Computed values

Compound	Space group	Case	Theory	Remark	Result	measured
(11-20) SrLaAg2Ge2 surface	P-3m1	9.1 Å thick film	PET-OMAD-S (machine-learned potential)	-	γ_surf 1.0 J m-2	-
CuPd (110)/TaN-terminated tungsten carbide-type tantalum nitride (10−11)	-	-	r2SCAN+rVV10	-	reversible work per unit area to separate the interface into two free surfaces 3.20 J m-2; work of adhesion (limited to the metal's work of cohesion) 3.20 J m-2; Young–Dupré contact angle 50 deg; equilibrium interfacial distance d0 2.12 Å	-
SrGa2Al6	P4/mmm	-	DFT (r2SCAN)	-	Ga 4s PDOS per atom integrated over occupied states 1.2; mean energy of the filled gallium 4s states measured from the Fermi level -6.61 eV; Ga 4p PDOS per atom integrated over occupied states 2.5; mean energy of the filled gallium 4p states measured from the Fermi level -3.03 eV; Al 3p PDOS per atom integrated over occupied states 2.1; mean energy of the filled aluminum 3p states measured from the Fermi level -4.23 eV	-
La8InAl2	Immm	-	DFT (r2SCAN)	-	reflectance (λ = 450 nm) 64 %; reflectance (λ = 550 nm) 66 %; reflectance (λ = 633 nm) 66 %; reflectance (λ = 650 nm) 65 %	-
CeRhAl	Pnma	-	DFT (r2SCAN)	-	first-neighbor distance r(Ce–Rh) 2.60 Å; first-neighbor distance r(Rh–Al) 2.60 Å	-
Rb3NaOs2O8	P-3m1	-	DFT (r2SCAN)	-	E_form -1.5 eV/atom	-
titanium(IV) selenide	Pnma	-	hybrid DFT (HSE06)	doubtful: it relaxed to a cell whose proportions differ from the given one's by over 8%	theoretical smallest direct gap 0.423 eV	TiSe2 (P-3c1): band gap = 0.11 eV (film, 2 layers, 10 K, ARPES)
La3Ag2N	Cmmm	-	DFT (r2SCAN)	-	DOS(EF) 0.61 per eV per atom	-
Si0.761N0.239:H glass (8 at.% H, density 2.144 g/cm³)	-	-	r2SCAN+rVV10	a learned potential made the glass; this method failed its lab check; its conductivities tend to be low	κAF(600 K) 0.705 W/m-K	-
BaMgRhGa2	P4/mmm	-	DFT (r2SCAN)	-	Ba 5d contribution to N(EF) in states per eV per Ba atom 1.13; Rh 4d contribution to N(EF) in states per eV per Rh atom 0.52; Ga 4s contribution to N(EF) in states per eV per Ga atom 0.019; Ga 4p contribution to N(EF) in states per eV per Ga atom 0.36	-
YSc4Ga5	P4/mmm	-	DFT (r2SCAN)	-	imaginary part of the dielectric constant due to interband transitions at 3 eV 15; imaginary part of the dielectric constant due to interband transitions at 5 eV 7.7	-
Mg2RhPt3Si4	P-4m2	-	DFT (r2SCAN)	-	wavelength of the dip in R(λ) 540 nm; reflectivity at the dip 52 %	-
AgTi4Te8	F-43m	-	r2SCAN+rVV10	-	ρ 6.01 g/cm3	-
VPd	-	film with its surfaces parallel to the (001) planes, thickness ≈ 12 Å	DFT-PBEsol	-	work function Φ 4.9 eV	-
aluminium monoselenide	P-6m2	-	r2SCAN and r2SCAN+rVV10	signs depend on the cell's orientation	purely electronic Pockels coefficient r22 1.47 pm/V	-
LiEuSb	Pnma	-	r2SCAN+rVV10	-	logarithmic volume derivative of the magnetic moment -0.01; bulk modulus −V(∂P/∂V) 38.5 GPa	-